Calculations on monoclinic gallium monotelluride in C2/m, no. 12 with Boltzmann equation in r2SCAN+rVV10 yield a proportion of κL due to wave-like phonon tunnelling at 300 K (Boltzmann equation, r2SCAN) of 0.89 %, a ratio of maximum to minimum directional lattice thermal conductivity at 300 K from the Boltzmann transport equation with the r2SCAN functional of 8.83, a minimum over directions of the lattice thermal conductivity κl at 300 K from r2SCAN Boltzmann transport of 1.16 W/(m K), a mean phonon Γ/ω at 300 K (r2SCAN BTE) of 0.82 % and a direction-averaged lattice contribution to the thermal conductivity at 300 K from Boltzmann transport theory at the r2SCAN level of 5.38 W/(m K). As measured, it has a thermal conductivity of 8 W/(m K) (single crystal, 300 K, laser flash).

Calculations on Al4C2SeS in I-4 with Boltzmann equation in r2SCAN yield a proportion of κL due to wave-like phonon tunnelling at 300 K (Boltzmann equation, r2SCAN) of 0.29 %, a ratio of maximum to minimum directional lattice thermal conductivity at 300 K from the Boltzmann transport equation with the r2SCAN functional of 1.07, a minimum over directions of the lattice thermal conductivity κl at 300 K from r2SCAN Boltzmann transport of 32.61 W/(m K), a mean phonon Γ/ω at 300 K (r2SCAN BTE) of 0.35 % and a r2SCAN direction-averaged lattice thermal conductivity κL at 300 K of 33.4 W/(m K).

Calculations on Hf₄Ca₄O₁₁ in Pm, no. 6 with Boltzmann equation in r2SCAN yield a proportion of κL due to wave-like phonon tunnelling at 300 K (Boltzmann equation, r2SCAN) of 16.59 %, a ratio of the largest to the smallest principal lattice thermal conductivity at 300 K calculated with r2SCAN of 1.24, a lattice thermal conductivity along the least conductive direction at 300 K (r2SCAN) of 2.99 W/(m K), a mean phonon Γ/ω (r2SCAN, 300 K) of 2.9 % and a direction-averaged lattice contribution to the thermal conductivity at 300 K from Boltzmann transport theory at the r2SCAN level of 3.41 W/(m K).

Calculations on Zn₂Ge₂AsP₃ in C2, no. 5 with Boltzmann equation in r2SCAN yield a proportion of κL due to wave-like phonon tunnelling at 300 K (Boltzmann equation, r2SCAN) of 0.32 %, a ratio of maximum to minimum directional lattice thermal conductivity at 300 K from the Boltzmann transport equation with the r2SCAN functional of 1.14, a minimum over directions of the lattice thermal conductivity κl at 300 K from r2SCAN Boltzmann transport of 26.57 W/(m K), a mean phonon Γ/ω at 300 K (r2SCAN BTE) of 0.71 % and a direction-averaged lattice contribution to the thermal conductivity at 300 K from Boltzmann transport theory at the r2SCAN level of 27.97 W/(m K).

With Boltzmann equation in r2SCAN, we obtain for Mg2Si2AsP3 in C2 a proportion of κL due to wave-like phonon tunnelling at 300 K (Boltzmann equation, r2SCAN) of 0.54 %, a ratio of maximum to minimum directional lattice thermal conductivity at 300 K from the Boltzmann transport equation with the r2SCAN functional of 1.21, a minimum over directions of the lattice thermal conductivity κl at 300 K from r2SCAN Boltzmann transport of 18.44 W/(m K), a mean phonon Γ/ω at 300 K (r2SCAN BTE) of 0.62 %, a direction-averaged lattice contribution to the thermal conductivity at 300 K from Boltzmann transport theory at the r2SCAN level of 19.93 W/(m K) and a direction-averaged κL (r2SCAN, 300 K, 20 nm grains) of 4.23 W/(m K).

Calculations on ZrCaN₂ in R3̄m, no. 166 with Boltzmann equation in r2SCAN yield a proportion of κL due to wave-like phonon tunnelling at 300 K (Boltzmann equation, r2SCAN) of 2.05 %, a ratio of maximum to minimum directional lattice thermal conductivity at 300 K from the Boltzmann transport equation with the r2SCAN functional of 1.70, a minimum over directions of the lattice thermal conductivity κl at 300 K from r2SCAN Boltzmann transport of 8.62 W/(m K), a mean phonon Γ/ω at 300 K (r2SCAN BTE) of 2.24 % and a direction-averaged lattice contribution to the thermal conductivity at 300 K from Boltzmann transport theory at the r2SCAN level of 12.66 W/(m K).

With Boltzmann equation in r2SCAN+rVV10, we obtain for Ba₄GeP₄ in P4̄3n, no. 218 a proportion of κL due to wave-like phonon tunnelling at 300 K (Boltzmann equation, r2SCAN) of 12.85 %, a ratio of maximum to minimum directional lattice thermal conductivity at 300 K from the Boltzmann transport equation with the r2SCAN functional of 1.00, a minimum over directions of the lattice thermal conductivity κl at 300 K from r2SCAN Boltzmann transport of 2.38 W/(m K), a mean phonon Γ/ω at 300 K (r2SCAN BTE) of 2.54 % and a r²SCAN+rVV10 κl,avg at T = 300 K of 2.38 W/(m K).

With Boltzmann equation in r2SCAN, we obtain for CdMg₂O₃ in P3̄m1, no. 164 a proportion of κL due to wave-like phonon tunnelling at 300 K (Boltzmann equation, r2SCAN) of 3.73 %, a ratio of maximum to minimum directional lattice thermal conductivity at 300 K from the Boltzmann transport equation with the r2SCAN functional of 1.46, a minimum over directions of the lattice thermal conductivity κl at 300 K from r2SCAN Boltzmann transport of 7.99 W/(m K), a mean phonon Γ/ω at 300 K (r2SCAN BTE) of 1.88 %, a direction-averaged lattice contribution to the thermal conductivity at 300 K from Boltzmann transport theory at the r2SCAN level of 10.42 W/(m K) and a direction-averaged κL (r2SCAN, 300 K, 20 nm grains) of 5.26 W/(m K).

Calculations on NpLi₄O₅ in I4/m, no. 87 with Boltzmann equation in r2SCAN+rVV10 yield a proportion of κL due to wave-like phonon tunnelling at 300 K (Boltzmann equation, r2SCAN) of 11.49 % and a mean phonon Γ/ω at 300 K (r2SCAN BTE) of 6.91 %.

Calculations on Tb₂CTe in P6₃/mmc, no. 194 with Boltzmann equation in r2SCAN yield a proportion of κL due to wave-like phonon tunnelling at 300 K (Boltzmann equation, r2SCAN) of 3.00 % and a mean phonon Γ/ω at 300 K (r2SCAN BTE) of 2.40 %.

Calculations on Ca2Fe2N3 in C2/m with Boltzmann equation in r2SCAN yield a proportion of κL due to wave-like phonon tunnelling at 300 K (Boltzmann equation, r2SCAN) of 3.35 % and a mean phonon Γ/ω at 300 K (r2SCAN BTE) of 2.14 %.

Calculations on gamma-Sr₂GeSe₄ with Boltzmann equation in r2SCAN+rVV10 yield a proportion of κL due to wave-like phonon tunnelling at 300 K (Boltzmann equation, r2SCAN) of 27.00 %, a ratio of maximum to minimum directional lattice thermal conductivity at 300 K from the Boltzmann transport equation with the r2SCAN functional of 1.08, a minimum over directions of the lattice thermal conductivity κl at 300 K from r2SCAN Boltzmann transport of 0.59 W/(m K), a mean phonon Γ/ω at 300 K (r2SCAN BTE) of 3.50 % and a direction-averaged lattice contribution to the thermal conductivity at 300 K from Boltzmann transport theory at the r2SCAN level of 0.61 W/(m K).

Calculations on Ta₂BiLaCa₄O₁₂ in P2₁, no. 4 with Boltzmann equation in r2SCAN yield a proportion of κL due to wave-like phonon tunnelling at 300 K (Boltzmann equation, r2SCAN) of 28.02 %, a ratio of maximum to minimum directional lattice thermal conductivity at 300 K from the Boltzmann transport equation with the r2SCAN functional of 1.04, a minimum over directions of the lattice thermal conductivity κl at 300 K from r2SCAN Boltzmann transport of 2.09 W/(m K), a mean phonon Γ/ω (r2SCAN, 300 K) of 3.3 % and a r2SCAN direction-averaged lattice thermal conductivity κL at 300 K of 2.13 W/(m K).

Calculations on TiYSbO₆ in P312, no. 149 with Boltzmann equation in r2SCAN yield a proportion of κL due to wave-like phonon tunnelling at 300 K (Boltzmann equation, r2SCAN) of 2.77 %, a ratio of maximum to minimum directional lattice thermal conductivity at 300 K from the Boltzmann transport equation with the r2SCAN functional of 1.27, a minimum over directions of the lattice thermal conductivity κl at 300 K from r2SCAN Boltzmann transport of 7.43 W/(m K), a mean phonon Γ/ω at 300 K (r2SCAN BTE) of 1.67 % and a r2SCAN direction-averaged lattice thermal conductivity κL at 300 K of 8.76 W/(m K).

With Boltzmann equation in r2SCAN+rVV10, we obtain for CaSb₂Te₄ in R3̄m, no. 166 a proportion of κL due to wave-like phonon tunnelling at 300 K (Boltzmann equation, r2SCAN) of 6.22 %, a ratio of maximum to minimum directional lattice thermal conductivity at 300 K from the Boltzmann transport equation with the r2SCAN functional of 3.09, a minimum over directions of the lattice thermal conductivity κl at 300 K from r2SCAN Boltzmann transport of 0.87 W/(m K), a mean phonon Γ/ω at 300 K (r2SCAN BTE) of 1.89 % and a direction-averaged lattice contribution to the thermal conductivity at 300 K from Boltzmann transport theory at the r2SCAN level of 2.07 W/(m K).

With Boltzmann equation in r2SCAN, we obtain for Ca₂Sr₂P₂O in I4/mmm, no. 139 a proportion of κL due to wave-like phonon tunnelling at 300 K (Boltzmann equation, r2SCAN) of 5.19 %, a ratio of maximum to minimum directional lattice thermal conductivity at 300 K from the Boltzmann transport equation with the r2SCAN functional of 1.21, a minimum over directions of the lattice thermal conductivity κl at 300 K from r2SCAN Boltzmann transport of 3.62 W/(m K), a mean phonon Γ/ω at 300 K (r2SCAN BTE) of 2.80 % and a r2SCAN direction-averaged lattice thermal conductivity κL at 300 K of 4.13 W/(m K).

Calculations on SnInAgS₄ in Imma, no. 74 with Boltzmann equation in r2SCAN yield a proportion of κL due to wave-like phonon tunnelling at 300 K (Boltzmann equation, r2SCAN) of 9.22 %, a ratio of maximum to minimum directional lattice thermal conductivity at 300 K from the Boltzmann transport equation with the r2SCAN functional of 1.26, a minimum over directions of the lattice thermal conductivity κl at 300 K from r2SCAN Boltzmann transport of 1.95 W/(m K), a mean phonon Γ/ω at 300 K (r2SCAN BTE) of 3.05 % and a direction-averaged lattice contribution to the thermal conductivity at 300 K from Boltzmann transport theory at the r2SCAN level of 2.26 W/(m K).

With Boltzmann equation in r2SCAN+rVV10, we obtain for CuAu-I ordered GaInAs₂ a proportion of κL due to wave-like phonon tunnelling at 300 K (Boltzmann equation, r2SCAN) of 0.00 %, a lattice thermal conductivity anisotropy κ_max/κ_min at 300 K (dispersion-corrected r2SCAN) of 1.1, a lowest directional κL at 300 K (r2SCAN+vdW) of 19.13 W/(m K), a mean phonon Γ/ω (r2SCAN+vdW, 300 K) of 0.8 % and a direction-averaged lattice contribution to the thermal conductivity at 300 K from Boltzmann transport theory at the r2SCAN level of 20.91 W/(m K). In the lab, In0.5Ga0.5As (alloy, F-43m) shows a thermal conductivity of 0.05 W/(cm K) (polycrystal, lattice part, minimum of the alloy series).

With Boltzmann equation in r2SCAN+rVV10, we obtain for β-indium(II) selenide in P6₃/mmc, no. 194 a proportion of κL due to wave-like phonon tunnelling at 300 K (Boltzmann equation, r2SCAN) of 0.00 %, a lattice thermal conductivity anisotropy κ_max/κ_min at 300 K (dispersion-corrected r2SCAN) of 7.2, a minimum over directions of the lattice thermal conductivity κl at 300 K from r2SCAN Boltzmann transport of 1.66 W/(m K), a mean phonon Γ/ω (r2SCAN+vdW, 300 K) of 0.9 % and a direction-averaged lattice contribution to the thermal conductivity at 300 K from Boltzmann transport theory at the r2SCAN level of 8.49 W/(m K). In the lab, InSe (R3m) shows a thermal conductivity of 8.5 W/(m K) (in the basal plane, 295 K, beam-offset time-domain thermoreflectance).

With Boltzmann equation in r2SCAN, we obtain for ferroelectric LiNbO3 in R3c a proportion of κL due to wave-like phonon tunnelling at 300 K (Boltzmann equation, r2SCAN) of 10.13 %, a ratio of maximum to minimum directional lattice thermal conductivity at 300 K from the Boltzmann transport equation with the r2SCAN functional of 1.34, a minimum over directions of the lattice thermal conductivity κl at 300 K from r2SCAN Boltzmann transport of 4.12 W/(m K), a mean phonon Γ/ω at 300 K (r2SCAN BTE) of 2.99 % and a r2SCAN direction-averaged lattice thermal conductivity κL at 300 K of 4.59 W/(m K). In the lab, it shows a thermal conductivity of 4.2 W/(m K) (trigonal, 298 K).

Calculations on PdLa₂Se₃ in Pnma, no. 62 with Boltzmann equation in r2SCAN+rVV10 yield a proportion of κL due to wave-like phonon tunnelling at 300 K (Boltzmann equation, r2SCAN) of 29.00 %, a ratio of maximum to minimum directional lattice thermal conductivity at 300 K from the Boltzmann transport equation with the r2SCAN functional of 1.74, a minimum over directions of the lattice thermal conductivity κl at 300 K from r2SCAN Boltzmann transport of 0.59 W/(m K), a mean phonon Γ/ω at 300 K (r2SCAN BTE) of 5.10 % and a direction-averaged lattice contribution to the thermal conductivity at 300 K from Boltzmann transport theory at the r2SCAN level of 0.73 W/(m K).

With Boltzmann equation in r2SCAN+rVV10, we obtain for Mg2CdZnSe4 in I-42m a proportion of κL due to wave-like phonon tunnelling at 300 K (Boltzmann equation, r2SCAN) of 1.30 %, a ratio of maximum to minimum directional lattice thermal conductivity at 300 K from the Boltzmann transport equation with the r2SCAN functional of 1.21, a minimum over directions of the lattice thermal conductivity κl at 300 K from r2SCAN Boltzmann transport of 6.27 W/(m K), a mean phonon Γ/ω at 300 K (r2SCAN BTE) of 0.92 % and a direction-averaged lattice contribution to the thermal conductivity at 300 K from Boltzmann transport theory at the r2SCAN level of 7.16 W/(m K).

With Boltzmann equation in r2SCAN+rVV10, we obtain for Ge₄Te₃Se in R3m, no. 160 a proportion of κL due to wave-like phonon tunnelling at 300 K (Boltzmann equation, r2SCAN) of 6.81 %, a ratio of maximum to minimum directional lattice thermal conductivity at 300 K from the Boltzmann transport equation with the r2SCAN functional of 1.28, a minimum over directions of the lattice thermal conductivity κl at 300 K from r2SCAN Boltzmann transport of 1.97 W/(m K), a mean phonon Γ/ω at 300 K (r2SCAN BTE) of 2.02 % and a r²SCAN+rVV10 κl,avg at T = 300 K of 2.34 W/(m K).

With Boltzmann equation in r2SCAN+rVV10, we obtain for AsO2 in Pnma a proportion of κL due to wave-like phonon tunnelling at 300 K (Boltzmann equation, r2SCAN) of 10.86 %, a ratio of maximum to minimum directional lattice thermal conductivity at 300 K from the Boltzmann transport equation with the r2SCAN functional of 2.25, a minimum over directions of the lattice thermal conductivity κl at 300 K from r2SCAN Boltzmann transport of 1.83 W/(m K), a mean phonon Γ/ω at 300 K (r2SCAN BTE) of 2.47 % and a r²SCAN+rVV10 κl,avg at T = 300 K of 2.64 W/(m K).